First ionisation energy
- rubidium (Rb): 4.18 eV
- gallium (Ga): 6.00 eV
- thulium (Tm): 6.18 eV
- Es: 6.37 eV